Calculated properties

Ca2YB2N4Cl (P-3m1) by PBEsol ΔSCF, scaled to measurement -> est. first 4f-to-5d transition energy of Ce(III) in absorption 2.70 eV
NaBaLaSiO5 (Ima2) by r²SCAN+U ΔSCF, scaled to measurement -> est. first 4f-to-5d transition energy of Ce(III) in absorption 2.87 eV
strontium orthosilicate (Sr$_{2}$SiO$_{4}$) (No. 62) by r²SCAN+U ΔSCF, scaled to measurement -> est. first 4f-to-5d transition energy of Ce(III) in absorption 2.57 eV
Mg$_{2}$Ba$_{3}$K$_{2}$H$_{12}$ (No. 166) by r²SCAN+U ΔSCF, scaled to measurement -> est. first 4f-to-5d transition energy of Ce(III) in absorption 2.11 eV
Rb2GdScO4 (Pnnm) by r²SCAN+U ΔSCF, scaled to measurement -> est. first 4f-to-5d transition energy of Ce(III) in absorption 2.05 eV
BaThO3 (Pnma), site: Th by r²SCAN+U ΔSCF, scaled to measurement -> est. first 4f-to-5d transition energy of Ce(III) in absorption 2.93 eV